Simulation summary

## Fe4Co2PdNi [P4mm, tetragonal]
MACE-MPA-0 (machine-learned potential) results
remark: doubtful: it relaxed to a cell whose proportions differ from the given one's by over 8%
Voigt–Reuss–Hill shear modulus: 58.79 GPa
Young's modulus (Voigt–Reuss–Hill average): 158.7 GPa
C11: 228.7 GPa
C12: 124.3 GPa
C13: 170.1 GPa
C33: 200.0 GPa

## TiFe2Si3 [Cmmm]
PET-OMat-S (machine-learned potential) results
Voigt–Reuss–Hill shear modulus: 85.15 GPa
Young's modulus (Voigt–Reuss–Hill average): 218.0 GPa
ν_VRH: 0.280
vL (polycrystal): 7.609 km s⁻¹
speed of sound (shear waves, polycrystal): 4.205 km s⁻¹
Debye characteristic temperature from elastic data: 578.6 K

## CaPt2GaPb [P4/nmm, tetragonal]
MACE-MPA-0 (machine-learned potential) results
Voigt–Reuss–Hill shear modulus: 6.75 GPa
Young's modulus (Voigt–Reuss–Hill average): 19.61 GPa
C11: 75.43 GPa
C12: 58.75 GPa
C13: 76.31 GPa
C33: 106.1 GPa

## Nb2Mo8CuPtAl4 [Cm, monoclinic]
PET-OMAD-S (machine-learned potential) results
Voigt–Reuss–Hill shear modulus: 88.97 GPa
Young's modulus (Voigt–Reuss–Hill average): 232.7 GPa
highest Gamma-point phonon wavenumber of the calculated cell: 373.7 1/cm
NbMo4CuAl2–NbMo4PtAl2 mixing energy (Pm endmembers as reference): -5.752 meV atom⁻¹
ν_VRH: 0.308
vL (polycrystal): 5.945 km s⁻¹

## Ta2NbWRu2 [Cmmm, orthorhombic]
MACE-MPA-0 (machine-learned potential) results
Voigt–Reuss–Hill shear modulus: 88.88 GPa
Young's modulus (Voigt–Reuss–Hill average): 238.1 GPa
ν_VRH: 0.340
vL (polycrystal): 5.066 km s⁻¹
speed of sound (shear waves, polycrystal): 2.496 km s⁻¹
Debye characteristic temperature from elastic data: 329.0 K

## Ti3GeO [Cmcm]
SevenNet-l3i5 (machine-learned potential) results
Voigt–Reuss–Hill shear modulus: 66.36 GPa
Young's modulus (Voigt–Reuss–Hill average): 176.0 GPa
ν_VRH: 0.326
vL (polycrystal): 6.663 km s⁻¹
speed of sound (shear waves, polycrystal): 3.384 km s⁻¹
Debye characteristic temperature from elastic data: 476.5 K

## LaY2HfO [P4/mmm, tetragonal]
SevenNet-0 (machine-learned potential) results
remark: doubtful: it relaxed to a cell whose proportions differ from the given one's by over 8%
Voigt–Reuss–Hill shear modulus: 19.32 GPa
Young's modulus (Voigt–Reuss–Hill average): 52.58 GPa
C11: 86.97 GPa
C12: 48.48 GPa
C13: 50.69 GPa
C33: 93.07 GPa

## YAgF4 [P4/mmm, tetragonal]
PET-MAD-S 1.6 (machine-learned potential) results
Voigt–Reuss–Hill shear modulus: 37.02 GPa
Young's modulus (Voigt–Reuss–Hill average): 97.34 GPa
C11: 163.5 GPa
C12: 72.63 GPa
C13: 50.23 GPa
C33: 126.5 GPa

## BaMgIn2 [Fm-3m, cubic]
DFT (LDA) results
Voigt–Reuss–Hill shear modulus: 4.56 GPa
Young's modulus (Voigt–Reuss–Hill average): 13.18 GPa
C11: 59.79 GPa
C12: 29.30 GPa
C44: 1.40 GPa
ν_VRH: 0.444

## CaSiCl6 [Fm-3m, cubic]
PET-MAD-S 1.6 (machine-learned potential) results
Voigt–Reuss–Hill shear modulus: 8.81 GPa
Young's modulus (Voigt–Reuss–Hill average): 24.12 GPa
C11: 71.41 GPa
C12: 10.37 GPa
C44: 2.48 GPa
ν_VRH: 0.369

## Ba2HgPSb [P21/m]
DFT-PBEsol results
Voigt–Reuss–Hill shear modulus: 15.63 GPa
Young's modulus (Voigt–Reuss–Hill average): 40.06 GPa
ν_VRH: 0.281
vL (polycrystal): 2.907 km s⁻¹
speed of sound (shear waves, polycrystal): 1.603 km s⁻¹

## In2Al3AsSb4 [R3m]
DFT-PBEsol results
Voigt–Reuss–Hill shear modulus: 25.90 GPa
Young's modulus (Voigt–Reuss–Hill average): 66.52 GPa
C11: 90.38 GPa
C12: 34.76 GPa
C13: 28.60 GPa
C33: 97.24 GPa

## Sc4In3N7 [I4mm, tetragonal]
PET-OMat-S+D3(BJ) (machine-learned potential) results
Voigt–Reuss–Hill shear modulus: 121.9 GPa
Young's modulus (Voigt–Reuss–Hill average): 300.4 GPa
C11: 373.4 GPa
C12: 76.01 GPa
C13: 119.6 GPa
C33: 308.4 GPa

## Mg6Ga2N [Fm-3m]
PET-OMat-S (machine-learned potential) results
Voigt–Reuss–Hill shear modulus: 31.00 GPa
Young's modulus (Voigt–Reuss–Hill average): 77.45 GPa
C11: 82.88 GPa
C12: 35.81 GPa
C44: 37.28 GPa
ν_VRH: 0.249

## Co7Cu [Imm2, orthorhombic]
MACE-MPA-0 (machine-learned potential) results
Voigt–Reuss–Hill shear modulus: 83.59 GPa
Young's modulus (Voigt–Reuss–Hill average): 218.1 GPa
ν_VRH: 0.305
vL (polycrystal): 5.760 km s⁻¹
speed of sound (shear waves, polycrystal): 3.051 km s⁻¹
Debye characteristic temperature from elastic data: 456.4 K

## Ba2AlSiP [P21/m]
DFT-PBEsol results
Voigt–Reuss–Hill shear modulus: 10.14 GPa
Young's modulus (Voigt–Reuss–Hill average): 26.61 GPa
ν_VRH: 0.313
vL (polycrystal): 3.117 km s⁻¹
speed of sound (shear waves, polycrystal): 1.628 km s⁻¹
Debye characteristic temperature from elastic data: 172.0 K

## NaCl-type strontium monoxide
N12 results
Voigt–Reuss–Hill shear modulus: 59.29 GPa
Young's modulus (Voigt–Reuss–Hill average): 146.5 GPa
C11: 176.7 GPa
C44: 56.72 GPa
speed of sound (shear waves, polycrystal): 3.407 km s⁻¹
measured: shear modulus 58.7 GPa, Young's modulus 142.3 GPa (300 K, Hill average of single-crystal elastic constants), C11 170 GPa (298 K), C44 59 GPa (rock salt, single crystal), transverse speed of sound 3.43 km/s (300 K, Hill average of single-crystal elastic constants)

## WCrOs [Imma, orthorhombic]
PET-OMat-S (machine-learned potential) results
Voigt–Reuss–Hill shear modulus: 94.89 GPa
Young's modulus (Voigt–Reuss–Hill average): 256.9 GPa
ν_VRH: 0.353
vL (polycrystal): 5.042 km s⁻¹
speed of sound (shear waves, polycrystal): 2.400 km s⁻¹
Debye characteristic temperature from elastic data: 331.0 K

## SrMgTi2O6 [Fm-3m, cubic]
rigid-ion Morse (force field) results
Voigt–Reuss–Hill shear modulus: 99.83 GPa
Young's modulus (Voigt–Reuss–Hill average): 250.6 GPa
highest Gamma-point phonon wavenumber of the calculated cell: 916.5 1/cm
ν_VRH: 0.255
vL (polycrystal): 8.360 km s⁻¹
speed of sound (shear waves, polycrystal): 4.793 km s⁻¹

## TiVPt14 [Imm2, orthorhombic]
SevenNet-0 (machine-learned potential) results
Voigt–Reuss–Hill shear modulus: 44.53 GPa
Young's modulus (Voigt–Reuss–Hill average): 126.0 GPa
ν_VRH: 0.415
vL (polycrystal): 4.029 km s⁻¹
speed of sound (shear waves, polycrystal): 1.533 km s⁻¹
Debye characteristic temperature from elastic data: 207.7 K

## BaRuCdH6 [Cm, monoclinic]
PET-OMAD-S+D3(BJ) (machine-learned potential) results
Voigt–Reuss–Hill shear modulus: 25.12 GPa
Young's modulus (Voigt–Reuss–Hill average): 65.99 GPa
ν_VRH: 0.314
vL (polycrystal): 3.968 km s⁻¹
speed of sound (shear waves, polycrystal): 2.067 km s⁻¹
Debye characteristic temperature from elastic data: 307.8 K

## La5YAu4In2 [I4mm, tetragonal]
DFT-PBEsol results
Voigt–Reuss–Hill shear modulus: 18.70 GPa
Young's modulus (Voigt–Reuss–Hill average): 51.42 GPa
C11: 103.5 GPa
C12: 41.99 GPa
C13: 60.64 GPa
C33: 81.50 GPa

## ZnCdSb2P2 [Pm, monoclinic], (1+1) SL
PET-OMat-S (machine-learned potential) results
Voigt–Reuss–Hill shear modulus: 16.76 GPa
Young's modulus (Voigt–Reuss–Hill average): 44.53 GPa
ν_VRH: 0.328
vL (polycrystal): 3.348 km s⁻¹
speed of sound (shear waves, polycrystal): 1.693 km s⁻¹
Debye characteristic temperature from elastic data: 199.1 K

## CoPd3Si8 [Pm-3m, cubic]
SevenNet-0 (machine-learned potential) results
Voigt–Reuss–Hill shear modulus: 19.50 GPa
Young's modulus (Voigt–Reuss–Hill average): 55.65 GPa
C11: 154.4 GPa
C12: 113.2 GPa
C44: 18.80 GPa
ν_VRH: 0.427

## CaBiS2Br [C2/m]
PET-MAD-S 1.6+D3(BJ) (machine-learned potential) results
Voigt–Reuss–Hill shear modulus: 19.44 GPa
Young's modulus (Voigt–Reuss–Hill average): 48.84 GPa
ν_VRH: 0.256
vL (polycrystal): 3.498 km s⁻¹
speed of sound (shear waves, polycrystal): 2.003 km s⁻¹
Debye characteristic temperature from elastic data: 221.0 K

## ZnTaNbN4 [Imma, orthorhombic]
MACE-MPA-0 (machine-learned potential) results
Voigt–Reuss–Hill shear modulus: 87.22 GPa
Young's modulus (Voigt–Reuss–Hill average): 226.2 GPa
highest Gamma-point phonon wavenumber of the calculated cell: 660.4 1/cm
ν_VRH: 0.297
vL (polycrystal): 6.231 km s⁻¹
speed of sound (shear waves, polycrystal): 3.350 km s⁻¹

## TaWMoP3 [R3, rhombohedral]
PET-OMat-S (machine-learned potential) results
Voigt–Reuss–Hill shear modulus: 129.9 GPa
Young's modulus (Voigt–Reuss–Hill average): 322.4 GPa
C11: 311.0 GPa
C12: 111.2 GPa
C13: 153.8 GPa
C33: 449.2 GPa

## Ti2Ag3 [Cmcm, orthorhombic]
EAM (force field) results
Voigt–Reuss–Hill shear modulus: 32.32 GPa
Young's modulus (Voigt–Reuss–Hill average): 88.48 GPa
ν_VRH: 0.369
vL (polycrystal): 4.432 km s⁻¹
speed of sound (shear waves, polycrystal): 2.022 km s⁻¹
Debye characteristic temperature from elastic data: 260.8 K

## Li2In2TeSe3 [C2, monoclinic]
MACE-MPA-0 (machine-learned potential) results
Voigt–Reuss–Hill shear modulus: 14.34 GPa
Young's modulus (Voigt–Reuss–Hill average): 36.77 GPa
ν_VRH: 0.282
vL (polycrystal): 3.265 km s⁻¹
speed of sound (shear waves, polycrystal): 1.799 km s⁻¹
Debye characteristic temperature from elastic data: 195.4 K

## NaAlSnPbO6 [R3, rhombohedral]
MACE-MPA-0 (machine-learned potential) results
Voigt–Reuss–Hill shear modulus: 67.00 GPa
Young's modulus (Voigt–Reuss–Hill average): 169.6 GPa
C11: 224.6 GPa
C12: 91.83 GPa
C13: 62.89 GPa
C33: 206.7 GPa

## LuBiV2O8 [I-4, tetragonal]
DFT-PBEsol results
Voigt–Reuss–Hill shear modulus: 56.35 GPa
Young's modulus (Voigt–Reuss–Hill average): 150.2 GPa
C11: 239.2 GPa
C12: 124.8 GPa
C13: 104.6 GPa

## ZrBi [P213, cubic]
PET-OMAD-S (machine-learned potential) results
Voigt–Reuss–Hill shear modulus: 41.93 GPa
Young's modulus (Voigt–Reuss–Hill average): 109.2 GPa
C11: 175.3 GPa
C12: 50.40 GPa
C44: 31.95 GPa
ν_VRH: 0.302